{"formula": "NaCoTaO₄", "sg": "P2₁/c, no. 14", "xc": "r2SCAN+U", "theoretical minimum direct energy gap [eV]": 3.36}
{"formula": "LuF₃", "sg": "Pm3̄m, no. 221", "xc": "r2SCAN", "theoretical minimum direct energy gap [eV]": 6.65}
{"formula": "K₆GaAs₃", "sg": "P2₁/m, no. 11", "xc": "HSE06", "theoretical minimum direct energy gap [eV]": 1.09, "theoretical band gap with SOC [eV]": 0.99}
{"formula": "CsMnPO₃F₃", "sg": "C222₁, no. 20", "xc": "HSE06", "theoretical minimum direct energy gap [eV]": 3.17}
{"formula": "SrMgOsO₆", "sg": "P312, no. 149", "xc": "HSE06", "theoretical minimum direct energy gap [eV]": 2.54, "theoretical band gap with SOC [eV]": 2.30, "theoretical direct band gap with SOC [eV]": 2.47}
{"formula": "RbCeON", "sg": "R3m, no. 160", "xc": "HSE06", "theoretical minimum direct energy gap [eV]": 3.21, "theoretical band gap with SOC [eV]": 3.06, "theoretical direct band gap with SOC [eV]": 3.06}
{"formula": "LiNd₂RhO₆", "sg": "P2₁/c, no. 14", "xc": "HSE06", "remark": "4f levels left out", "theoretical minimum direct energy gap [eV]": 1.39}
{"formula": "SrTeSe₂", "sg": "Pmn2₁, no. 31", "xc": "HSE06", "theoretical minimum direct energy gap [eV]": 1.73, "theoretical band gap with SOC [eV]": 1.29, "theoretical direct band gap with SOC [eV]": 1.63}
{"formula": "Mg₂TeSe", "sg": "P4̄m2, no. 115", "xc": "HSE06", "theoretical minimum direct energy gap [eV]": 2.82, "theoretical band gap with SOC [eV]": 2.56}
{"formula": "ZnTiO₃", "sg": "Cmc2₁, no. 36", "observed": "ZnTiO3 (R-3): band gap 3.1 eV", "xc": "HSE06", "theoretical minimum direct energy gap [eV]": 4.14, "theoretical band gap with SOC [eV]": 4.06}
{"formula": "NaSrCrF6", "sg": "P21/c", "xc": "r2SCAN+U", "theoretical minimum direct energy gap [eV]": 4.19}
{"formula": "RbZn₄SbO₇", "sg": "P6₃mc, no. 186", "xc": "HSE06", "theoretical minimum direct energy gap [eV]": 2.85, "theoretical band gap with SOC [eV]": 2.84, "theoretical direct band gap with SOC [eV]": 2.85}
{"formula": "quadruple perovskite CaCu₃Mn₄O₁₂", "xc": "r2SCAN+U", "theoretical minimum direct energy gap [eV]": 0.96}
{"formula": "CuSO4", "sg": "P21/m", "xc": "r2SCAN+rVV10", "theoretical minimum direct energy gap [eV]": 1.55}
{"formula": "PuSnBr₆", "sg": "C2/m, no. 12", "xc": "HSE06", "theoretical minimum direct energy gap [eV]": 0.61}
{"formula": "BaNd₂PdO₅", "sg": "P4/mbm, no. 127", "xc": "HSE06", "remark": "4f levels left out", "theoretical minimum direct energy gap [eV]": 4.17}
{"formula": "Rb₂SnBr₂Cl₄", "sg": "I4/mmm, no. 139", "xc": "HSE06", "theoretical minimum direct energy gap [eV]": 3.07, "theoretical band gap with SOC [eV]": 2.96, "theoretical direct band gap with SOC [eV]": 2.96}
{"formula": "CaV2O4", "sg": "R3m", "observed": "CaV2O4 (calcium ferrite type, Pnma): optical gap 0.07 eV (polycrystal, optical conductivity)", "xc": "HSE06", "theoretical minimum direct energy gap [eV]": 2.73}
{"formula": "La₄N₂Se₃", "sg": "C2/c, no. 15", "xc": "r2SCAN+rVV10", "theoretical minimum direct energy gap [eV]": 1.91}
{"formula": "C12H24Br8Fe3N24", "sg": "P-3", "xc": "HSE06", "theoretical minimum direct energy gap [eV]": 2.35}
{"formula": "Ni₃TeO₆", "sg": "P2₁/c, no. 14", "observed": "Ni3TeO6 (R3): band gap 2.6 eV (single crystal, optical transmittance)", "xc": "HSE06", "theoretical minimum direct energy gap [eV]": 3.48, "theoretical band gap with SOC [eV]": 3.48}
{"formula": "LiGd2IrO6", "sg": "P21/c", "xc": "HSE06", "theoretical minimum direct energy gap [eV]": 1.24}
{"formula": "Ba₅Pu₂O₁₂", "sg": "P1̄, no. 2", "xc": "HSE06", "theoretical minimum direct energy gap [eV]": 3.42}
{"formula": "Cu₃Sc₂InO₆", "sg": "P6₃/mcm, no. 193", "xc": "HSE06", "theoretical minimum direct energy gap [eV]": 3.16, "theoretical band gap with SOC [eV]": 3.15}
{"formula": "LiPtBr4", "sg": "P21/c", "xc": "HSE06", "theoretical minimum direct energy gap [eV]": 1.67}
{"formula": "Li2CrHfS4", "sg": "P2/m", "xc": "HSE06", "theoretical minimum direct energy gap [eV]": 0.54}
{"formula": "NaSc(SeO₃)₂", "sg": "Pnma, no. 62", "case": "on the r2SCAN structure", "observed": "optical gap 5.5 eV (298 K, UV-vis diffuse reflectance)", "xc": "r2SCANh", "theoretical minimum direct energy gap [eV]": 5.23}
{"formula": "Tl5AmS4", "sg": "C2/m", "xc": "HSE06", "theoretical minimum direct energy gap [eV]": 1.63}
{"formula": "CsNbB₂O₆", "sg": "Pmn2₁, no. 31", "xc": "HSE06", "theoretical minimum direct energy gap [eV]": 5.08, "theoretical band gap with SOC [eV]": 4.82}
{"formula": "CdP₂", "sg": "C222₁, no. 20", "observed": "CdP2 (P43212): band gap 2.02 eV (single crystal, 293 K); CdP2 (α, Pna21): density 4.19 g/cm³ (single crystal, directly measured density)", "xc": "HSEsol", "theoretical minimum direct energy gap [eV]": 2.16, "density [g cm⁻³]": 4.17}
{"formula": "rhombohedral LaWN₃", "observed": "smallest direct gap 2.2 eV (powder)", "xc": "HSE06", "theoretical minimum direct energy gap [eV]": 2.31, "density [g cm⁻³]": 9.44, "energy above the convex hull of competing phases [meV per atom]": -56}
{"formula": "Cu₂CdMn₃O₈", "sg": "P4₃32, no. 212", "xc": "HSE06", "theoretical minimum direct energy gap [eV]": 1.17}